Simulation summary

- Sn₃SSe₂Te₃ [P3m1, No. 156]: HSEsol+SOC computed band gap 0.00 eV
- Ni₄Sc₅Ge₄Si₂ [Immm, No. 71]: r2SCAN meta-GGA volume 15.8 Å³ per atom
- CsTe₂O₆ [R3̄m, No. 166]: HSE06 hybrid DFT computed least direct gap 1.55 eV, computed band gap with spin-orbit coupling 1.52 eV, computed least direct gap with spin-orbit coupling 1.55 eV [observed: band gap 1.36 eV (powder, diffuse reflectance)]
- 8H-zinc monosulfide, S_Zn defect, 2b position, fractional coordinates 1/3, 2/3, 0.75: HSE06 hybrid DFT transition level above valence band (+2/+1) 0.07 eV, transition level below conduction band (+2/+1) 3.32 eV, transition level above valence band (+1/0) 0.68 eV, transition level below conduction band (+1/0) 2.71 eV, transition level above valence band (0/-1) 2.07 eV, transition level below conduction band (0/-1) 1.31 eV
- MoMnTeO₆ [P2₁2₁2, No. 18]: r²SCAN+U+rVV10 vibrational free energy (50 K) 66 meV/atom, vibrational free energy (100 K) 64 meV/atom, vibrational free energy (200 K) 53 meV/atom, vibrational free energy (298 K) 34 meV/atom, vibrational free energy (600 K) -61 meV/atom, vibrational free energy (1000 K) -240 meV/atom
- W₇BaO₉ [P4/mmm, No. 123]: DFT (PBEsol) density of states within about 0.4 eV of the Fermi level 0.548 states/eV per atom
- Cd₃HgS₃Te [R3m, No. 160]: Stillinger-Weber (force field) shear modulus (Hill average) 29.38 GPa, Young's modulus (Hill average) 75.06 GPa, elastic constant C11 95.28 GPa, elastic constant C12 34.28 GPa, elastic constant C13 35.34 GPa, elastic constant C33 105.8 GPa
- Cu₂MgTe₂ [R3̄m, No. 166]: r2SCAN meta-GGA (remark: doubtful) mean electron effective mass 0.10 electron masses
- ULaRb₂Se₄ [P2/m, No. 10]: r²SCAN+rVV10 mean electron effective mass 0.63 electron masses
- Sn₂AuPdNi₈ [P1̄, No. 2]: AM05 (remark: doubtful: it includes the strain energy of another functional's geometry) energy of mixing from Ni4AuSn and Ni4PdSn in the C2/m structure 1.519 meV/atom
- SnZn₃Nb₁₂ [Pmmm, No. 47]: r2SCAN meta-GGA unscreened plasma energy of free electrons 3.17 eV, least unscreened plasma energy over polarisations 2.79 eV, lowest plasmon 19.06 eV, plasmonic quality −ε1/ε2 at 633 nm 0.23, sunlight absorbed by an opaque piece 35 %, daylight through a 10 nm film 19 %
- Rb2GdScO4 [P2/m]: PBEsol, at the ground state's structure estimated depth of Ce³⁺'s 5d level below the conduction band 0.06 eV
- Y₆TeSe₅ [C2/m, No. 12]: r²SCAN+rVV10 resistivity times mean free path along worst axis 31.1 ×10⁻¹⁶ Ω m²
- C₁₀H₃Cl₆NO [P2₁, No. 4]: HSE06 hybrid DFT computed least direct gap 3.94 eV, computed band gap with spin-orbit coupling 3.94 eV
- a-SiO₂/mostly crystalline HfO₂ interface with a 75/25 Lu/Dy mixed-oxide layer: r²SCAN with HSE06's opening (remark: a learned potential made the glass; 4f levels left out) computed slab gap 4.972 eV
- Al₇La₆ [R3̄m, No. 166]: r2SCAN meta-GGA plasma frequency 2.53 eV, rms Fermi velocity 3.34 ×10⁵ m/s, resistivity times mean free path 28.9 ×10⁻¹⁶ Ω m², lowest plasma frequency 2.15 eV, highest plasma frequency 2.69 eV, resistivity times mean free path along best axis 25.9 ×10⁻¹⁶ Ω m²
- NiPdGe [P4/nmm, No. 129], under uniaxial strain of -1% in the [001] direction: DFT (PBEsol) density of states within about 0.2 eV of the Fermi level 0.163 states/eV per atom, Drude plasma energy (mean over directions) 3.426 eV, Drude plasma energy (in the basal plane) 3.473 eV, Drude plasma energy (along c) 3.331 eV, resistivity times mean free path, ρλ (mean over directions) 26.58 10⁻¹⁶ Ω m², resistivity times mean free path, ρλ (in the basal plane) 25.30 10⁻¹⁶ Ω m²
- Ni₁₆Zr₃Y₅As₁₂ [P6̄2m, No. 189]: DFT (PBEsol) plasma energy 1.5 eV, root mean square Fermi speed 0.15 ×10⁶ m/s, states of both spins at Fermi level 0.58 per eV per atom, electron phonon coupling lambda 0.38, transport electron phonon coupling 0.41, phonon energy below which half of the transport coupling lies 17 meV
- Ga₅Pt₃Y₂ [Cmc2₁, No. 36]: r2SCAN meta-GGA computed band gap 0.00 eV
- pabstite (SnBaSi₃O₉): r2SCAN meta-GGA shear modulus 55 GPa, Young's modulus 143 GPa
- Al₄BaO₇(100) [Pnma, No. 62], terminated by 2 O over BaAl₂O, from the bulk band edges: HSE06 hybrid DFT surface electron affinity 3.32 eV
- potassium magnesium orthovanadate [R3̄, No. 148]: r2SCAN meta-GGA formation energy -2.71 eV per atom
- amorphous zinc indium gallium magnesium oxide (Zn₀.₆₁In₀.₁₇Ga₀.₁₃Mg₀.₀₉O₁.₁₅): r²SCAN with HSE06's shift (remark: a learned potential made the glass) refractive index at 633 nm 2.036
- C₁₂H₈CuN₄O₂ [P1̄, No. 2]: HSE06 hybrid DFT computed band gap 3.30 eV